According to r²SCAN, hexagonal Mn5Si3 [P63/mcm] has a maximum local moment m_max of 3.25 μB, a spontaneous magnetization of 1.62 T, a magnitude of the spin polarisation P at the Fermi energy of 8 % and an energy gain of the FM state over the most stable alternative spin configuration of 95 meV per magnetic atom. Experiment gives Mn5Si3 (P63/mcm) an ordered moment of 2.3 μB (for Mn, the largest of the sites' moments). According to r²SCAN, Sc2FeRh5B2 [P4/mbm] has a maximum local moment m_max of 3.47 μB, a spontaneous magnetization of 0.42 T, a magnitude of the spin polarisation P at the Fermi energy of 8 % and an energy gain of the FM state over the most stable alternative spin configuration of 47 meV per magnetic atom. In experiments on Sc2FeRh5B2 (P4/mbm), the saturation moment per atom is 0.33 μB (ordered Ti3Co5B2 type, maximum measured value). According to r2SCAN+rVV10, KMn2SbO [I4mm, No. 107] has a maximum local moment m_max of 3.58 μB, a spontaneous magnetization of 0.00 T, a magnitude of the spin polarisation P at the Fermi energy of 0.0 % and an energy gain of the FM state over the most stable alternative spin configuration of -343.1 meV per magnetic atom. According to r²SCAN, Sr3CoO5 [P-3] has a maximum local moment m_max of 2.92 μB, a spontaneous magnetization of 0.00 T and an energy gain of the FM state over the most stable alternative spin configuration of -9 meV per magnetic atom. According to r²SCAN, Cu5F14 [P-1, No. 2] has a maximum local moment m_max of 1.14 μB and a spontaneous magnetization of 0.05 T. At the PBE+U level, Ba2CrOsO6 [P6_3mc, No. 186] shows a maximum local moment m_max of 2.28 μB and a spontaneous magnetization of 0.00 T. According to r²SCAN, Ti5AlC3H [R3m, No. 160] (remark: the magnetic order is undecided) has a maximum local moment m_max of 0.21 μB, a spontaneous magnetization of 0.07 T, a magnitude of the spin polarisation P at the Fermi energy of 26 % and an energy gain of the FM state over the most stable alternative spin configuration of 0.0 meV per magnetic atom. At the r²SCAN level, Ba2TaMoO6 [P4/mmm] shows a maximum local moment m_max of 1.18 μB, a spontaneous magnetization of 0.00 T, a magnitude of the spin polarisation P at the Fermi energy of 0.0 % and an energy gain of the FM state over the most stable alternative spin configuration of -385 meV per magnetic atom. According to r2SCAN+U, CuV2O6 [P-1, No. 2] (remark: the magnetic order is undecided) has a maximum local moment m_max of 0.65 μB, a spontaneous magnetization of 0.00 T and an energy gain of the FM state over the most stable alternative spin configuration of 0.0 meV per magnetic atom. Measurements on CuV2O6 (P-1) find an ordered moment of 0.72 μB (triclinic, for Cu, 0 K, powder neutron diffraction with NMR extrapolation). According to r2SCAN+U, RbFeTcO5 [C2/m, No. 12] has a maximum local moment m_max of 3.61 μB, a spontaneous magnetization of 0.40 T and an energy gain of the FM state over the most stable alternative spin configuration of 12 meV per magnetic atom. At the r²SCAN level, Ag3Cu2F7 [Cmmm, No. 65] shows a maximum local moment m_max of 0.72 μB, a spontaneous magnetization of 0.00 T and an energy gain of the FM state over the most stable alternative spin configuration of -85.8 meV per magnetic atom. According to r2SCAN+U, Li17Mn7SeO25 [C2, No. 5] (remark: the magnetic order is undecided) has a maximum local moment m_max of 3.23 μB and a spontaneous magnetization of 0.61 T. At the r2SCAN+U level, UVF6 [Fm-3m, No. 225] shows a maximum local moment m_max of 2.22 μB, a spontaneous magnetization of 0.38 T and an energy gain of the FM state over the most stable alternative spin configuration of 4 meV per magnetic atom. At the r2SCAN+U level, LaMn3Rh4O12 [Im-3] shows a maximum local moment m_max of 3.38 μB, a spontaneous magnetization of 0.00 T and an energy gain of the FM state over the most stable alternative spin configuration of -10 meV per magnetic atom. According to r2SCAN+U, Tl2Mn3F12 [R-3m, No. 166] (remark: the magnetic order is undecided) has a maximum local moment m_max of 4.11 μB, a spontaneous magnetization of 0.50 T and an energy gain of the FM state over the most stable alternative spin configuration of 0.0 meV per magnetic atom. At the r2SCAN+U level, Ba12Cr10B2O31 [C2, No. 5] shows a maximum local moment m_max of 2.34 μB, a spontaneous magnetization of 0.00 T and an energy gain of the FM state over the most stable alternative spin configuration of -67 meV per magnetic atom. According to r2SCAN+U, NaY2FeO4 [P-3m1] has a maximum local moment m_max of 2.80 μB, a spontaneous magnetization of 0.00 T and an energy gain of the FM state over the most stable alternative spin configuration of -23 meV per magnetic atom. At the r2SCAN+rVV10 level, CsMn2AsPo [Cmcm] shows a maximum local moment m_max of 4.07 μB, a spontaneous magnetization of 0.00 T and an energy gain of the FM state over the most stable alternative spin configuration of -364.9 meV per magnetic atom. At the r²SCAN level, Ba2CrZn2As2O2 [I4/mmm, No. 139] shows a maximum local moment m_max of 2.96 μB, a spontaneous magnetization of 0.00 T and an energy gain of the FM state over the most stable alternative spin configuration of -100.3 meV per magnetic atom. At the r²SCAN level, VSb2 [Pnnm, No. 58] (remark: the magnetic order is undecided) shows a maximum local moment m_max of 2.36 μB, a spontaneous magnetization of 0.44 T, a magnitude of the spin polarisation P at the Fermi energy of 76 % and an energy gain of the FM state over the most stable alternative spin configuration of 1 meV per magnetic atom. At the r²SCAN level, Co21B6Sb2 [Fm-3m] shows a maximum local moment m_max of 2.11 μB, a spontaneous magnetization of 1.00 T, a magnitude of the spin polarisation P at the Fermi energy of 40 % and an energy gain of the FM state over the most stable alternative spin configuration of 24 meV per magnetic atom. According to r²SCAN, ZnFe4N5 [I-4, No. 82] has a maximum local moment m_max of 2.93 μB, a spontaneous magnetization of 0.00 T, a magnitude of the spin polarisation P at the Fermi energy of 0.0 % and an energy gain of the FM state over the most stable alternative spin configuration of -292 meV per magnetic atom. At the r2SCAN+rVV10 level, MnRhAs [P-62m, No. 189] shows a maximum local moment m_max of 3.91 μB, a spontaneous magnetization of 0.00 T, a magnitude of the spin polarisation P at the Fermi energy of 0.0 % and an energy gain of the FM state over the most stable alternative spin configuration of -15 meV per magnetic atom. In experiments on it, the ordered moment is 3.55 μB (for Mn, roughly, at 6 K, by neutron diffraction). According to r2SCAN+rVV10, Li6PdI8 [Fm-3m, No. 225] has a maximum local moment m_max of 0.96 μB, a spontaneous magnetization of 0.00 T and an energy gain of the FM state over the most stable alternative spin configuration of -48 meV per magnetic atom. According to r²SCAN, Co2NbGe [Fm-3m, No. 225] has a maximum local moment m_max of 1.42 μB, a spontaneous magnetization of 0.66 T, a magnitude of the spin polarisation P at the Fermi energy of 85 % and an energy gain of the FM state over the most stable alternative spin configuration of 32 meV per magnetic atom. According to r²SCAN, Y3Sc2Sn3 [P6_3/mcm, No. 193] (remark: the magnetic order is undecided) has a maximum local moment m_max of 0.15 μB, a spontaneous magnetization of 0.04 T, a magnitude of the spin polarisation P at the Fermi energy of 18 % and an energy gain of the FM state over the most stable alternative spin configuration of 3 meV per magnetic atom. At the r²SCAN level, EuPSO7 [P1] (remark: the magnetic order is undecided) shows a maximum local moment m_max of 5.94 μB, a spontaneous magnetization of 0.47 T and an energy gain of the FM state over the most stable alternative spin configuration of 0.0 meV per magnetic atom. According to r2SCAN+U, MgNiFeO4 [Imma] has a maximum local moment m_max of 3.92 μB, a spontaneous magnetization of 0.95 T, a magnitude of the spin polarisation P at the Fermi energy of 100 % and an energy gain of the FM state over the most stable alternative spin configuration of 10 meV per magnetic atom. According to PBE, V2BO4 [Imm2, No. 44] has a maximum local moment m_max of 0.83 μB, a spontaneous magnetization of 0.00 T, a magnitude of the spin polarisation P at the Fermi energy of 0.0 % and an energy gain of the FM state over the most stable alternative spin configuration of -12 meV per magnetic atom. According to r²SCAN, Rb2Cr3S4 [Cm, No. 8] (remark: the magnetic order is undecided) has a maximum local moment m_max of 3.17 μB, a spontaneous magnetization of 0.00 T and an energy gain of the FM state over the most stable alternative spin configuration of -202 meV per magnetic atom. According to r2SCAN+U, Li2CoSiO4 [Pc, No. 7] has a maximum local moment m_max of 2.50 μB, a spontaneous magnetization of 0.00 T and an energy gain of the FM state over the most stable alternative spin configuration of -3 meV per magnetic atom. According to r2SCAN+U, Fe2F7 [Imma, No. 74] has a maximum local moment m_max of 4.10 μB, a spontaneous magnetization of 0.09 T and an energy gain of the FM state over the most stable alternative spin configuration of -52 meV per magnetic atom.